DFT results

B2 AlIr was studied in optB86b-vdW, where its atomic volume equals 13.6 Å3/atom. CsCl-type LiAg in Pm-3m was studied in DFT (PBEsol), where its atomic volume equals 15.0 Å3/atom. As measured, it has a volume of 15.90 Å³/atom (diffraction).